formula	space group	system	theory	remark	result	expt.
ZnAl2Se4 (zinc aluminum selenide)	Pm, No. 6	-	r²SCAN+rVV10 shifted to the HSE06 gap	-	long-wavelength index of refraction 2.40; electronic dielectric constant 5.77; refractive index at a wavelength of 589 nm 2.53; long-wavelength refractive-index anisotropy 0.083; birefringence value (Δn) at λ = 589 nm 0.090; optical absorption edge at 1 μm⁻¹ (direct transitions only) 3.22 eV	-
Co3Ti2Zr3	Cmcm, No. 63	-	r²SCAN	-	(ρλ)_max (worst transport axis) 46.0 ×10⁻¹⁶ Ω m²	-
CaV2O6 (calcium metavanadate)	C2/m, No. 12	-	DD-RSH-CAM	-	calculated bandgap difference (lowest direct − fundamental, DD-RSH-CAM) 0.03 eV	-
Ti2PSe	R3m, No. 160	-	r²SCAN	-	CIELAB lightness L* 71; CIE a* 4; colour coordinate b* 8; CIE 1976 a,b chroma 9	-
W3Cr	Fm-3m	-	r²SCAN	without LO-TO splitting	ω_max(Γ) 259 cm-1	-
Y2Sn3Si2	C2/m	-	r²SCAN	-	bulk modulus 62 GPa	-
HfZnN2	R-3m, No. 166	-	PBEsol	doubtful: two programs disagree under PBEsol	optical birefringence (extraordinary minus ordinary) 0.080	-
Eu2Te4O11	C2/c, No. 15	-	r²SCAN shifted to the HSE06 gap	-	refractive index (589 nm, 37° from c) 2.11; nb(589 nm) 2.24; index of refraction at 589 nm along a principal axis tilted 22° from a 2.28	-
AuPd4La2Si3	P-4m2, No. 115	-	r²SCAN	-	width of the hyperbolic frequency range 0.00 eV; mean interband ε″ (800–2500 nm) 35	-
Ga5Al3Ca2	Amm2, No. 38	+3% biaxial strain in the (010) plane	HSE06	-	calculated band-gap energy 0.00 eV	-
Au3RhSc4	Pmmm, No. 47	-	r²SCAN	-	elastic shear modulus 39.3 GPa; Young's modulus 107 GPa; transverse contraction ratio 0.36; crystallographic density Dx 9.70 g/cm^3; bulk modulus (K) 123 GPa; universal anisotropy factor AU 0.53	-
W2AlInO8	Pmmm	-	PET-OMAD-S (machine-learned potential)	-	G_VRH 78.03 GPa; polycrystalline Young's modulus (Hill) 208.3 GPa; max. Γ phonon freq. (computed cell) 776.9 cm-1; Poisson's ratio from the Hill-averaged bulk and shear moduli 0.335; polycrystalline P-wave velocity 6.312 km s⁻¹; speed of sound (shear waves, polycrystal) 3.146 km s⁻¹	-
Mg23La6P	Fm-3m, No. 225	-	r²SCAN	-	F_vib including zero-point energy at 50 K 31 meV/atom; F_vib including zero-point energy at 100 K 27 meV/atom; F_vib including zero-point energy at 200 K 8 meV/atom; F_vib including zero-point energy at 298 K -21 meV/atom; F_vib including zero-point energy at 600 K -155 meV/atom; F_vib including zero-point energy at 1000 K -392 meV/atom	-
CoBF5	C2/c, No. 15	-	r²SCAN+U shifted to the HSE06 gap	-	optical absorption edge at 1 μm⁻¹ (direct transitions only) 6.05 eV; calculated absorption onset relative to the band gap 1.03 eV; optical absorption edge at 10 μm⁻¹ (direct transitions only) 6.51 eV; α_direct at λ = 589 nm 0.00 per μm; η_max of an ideal 0.5 μm thick solar cell (direct transitions only) 0.0 %	-
cubic TmMg (110)/orthorhombic CaAg (010) interface, lattice match 2	-	-	r²SCAN+rVV10	-	ideal work of separation 1.51 J m-2; d_min (film–substrate) 2.84 Å; contact potential Vc 1.11 eV	-
Pd2Ca6O	P2_1/c, No. 14	-	r²SCAN	-	EFG tensor eigenvalue Vzz for O 1.38 ×10²¹ V/m²; O-site field-gradient asymmetry parameter 0.59; magnitude of the O quadrupole coupling constant 0.854 MHz; highest ν_NQR(O) 0.242 MHz	-
SnMg6O8	Fm-3m, No. 225	-	r²SCAN	-	specific heat cv at 298 K 0.715 kJ/(kg K)	-
CaTiO3	Cmcm	electrons	r²SCAN + spin-orbit coupling	-	Seebeck coefficient (1e+18 cm⁻³ doping, 300 K) -582 μV K⁻¹; Seebeck coefficient (1e+19 cm⁻³ doping, 300 K) -386 μV K⁻¹; Seebeck coefficient (1e+20 cm⁻³ doping, 300 K) -205 μV K⁻¹; Seebeck coefficient (1e+21 cm⁻³ doping, 300 K) -79 μV K⁻¹	-
molybdenum trioxide-II	-	-	r²SCAN+rVV10	-	valence-band density-of-states effective mass 5.6 mₑ; NV (300 K) 3.3e+20 cm⁻³; VB1–VB2 splitting 0.00 eV	-
C8H16N2O3	P-1, No. 2	-	r²SCAN+rVV10	-	bulk modulus 16 GPa	-
γ-Ca2SiO4	Pnma	-	r²SCAN	-	Froehlich coupling parameter of the electron polaron 2.50; electron polaron stabilization energy 174 meV; electron effective mass including polaronic renormalisation 0.97 mₑ; Fröhlich electron-phonon coupling parameter for holes 7.60; average longitudinal optical (LO) phonon energy 67 meV	-
SnCuPdSc	F-43m, No. 216	neutral palladium antisite on the copper site, 32-atom cell, from the pure elements	r²SCAN	-	formation energy E_f -0.94 eV	-
BiFe2Ba3O9	P-3m1, No. 164	-	r²SCAN	-	lattice constant a 5.745 Å; lattice parameter c 7.061 Å	-
SnGa2Ba8	C2/m, No. 12	-	r²SCAN	-	shortest Ba–Ga bond length 3.34 Å; shortest Ba–Sn bond length 3.64 Å	-
VCuCaO4	Cmcm, No. 63	-	r²SCAN	-	crystallographic density Dx 4.05 g/cm^3; formation energy ΔEcp relative to the most competing phases 49 meV/atom; energy of cohesion 5.56 eV atom⁻¹	-
cubic NiAl (110)/tetragonal AgGaTe2 (110)	-	-	r²SCAN+rVV10 with HSE06 band edges	this method failed a lab check: a barrier's change between two metals on one substrate	n-type barrier height 0.226 eV; p-type barrier height 0.832 eV	-
Pd6MgAs2	C2/m, No. 12	-	r²SCAN	-	free-carrier plasma frequency 4.18 eV; RMS Fermi velocity 5.55 ×10⁵ m/s; ρ·λ 16.3 ×10⁻¹⁶ Ω m²; lowest free-carrier plasma energy 3.14 eV; Drude plasma energy (maximum over directions) 4.86 eV; resistivity scaling figure of merit ρλ for the best axis 12.1 ×10⁻¹⁶ Ω m²	-
Mo2VNb2	R-3m, No. 166	-	r²SCAN	-	(ρλ)_max (worst transport axis) 9.04 ×10⁻¹⁶ Ω m²	-
CaCu5-type lanthanum pentanickel	P6/mmm, No. 191	-	r²SCAN	-	bulk modulus 147 GPa	bulk modulus 137.4 GPa (ultrasound)
IrPTe	P2_13, No. 198	-	r²SCAN	-	minimum optical phonon frequency ω_min at the Γ point (imaginary modes negative) 111.3 cm-1; κl,avg (300 K) 36.11 W m⁻¹ K⁻¹; average κL at 300 K (isotopically pure) 38.72 W m⁻¹ K⁻¹	-
Al2InScN4	P-4m2, No. 115	+2.4% biaxial strain in the (100) plane	r²SCAN	-	minimum optical phonon frequency ω_min at the Γ point (imaginary modes negative) 117.9 cm-1; κl,avg (300 K) 57.91 W m⁻¹ K⁻¹; lattice contribution to the thermal conductivity normal to the c axis at 300 K 74.31 W m⁻¹ K⁻¹; lattice thermal conductivity parallel to c (300 K) 25.11 W m⁻¹ K⁻¹; average κL at 300 K (isotopically pure) 58.10 W m⁻¹ K⁻¹	-
ZnY4S3	I4/mmm, No. 139	-	r²SCAN	-	resistivity temperature coefficient α at 300 K 0.37 % per K; 77 K resistivity 4.8 uOhm cm; resistivity of a 8 nm nanowire along the most favorable of the three axes at 300 K 53 uOhm cm; current-weighted electron mean free path at 300 K 12 nm; Drude scattering time τ at 300 K 21 fs; κe (Wiedemann–Franz, 300 K) 20 W m⁻¹ K⁻¹	-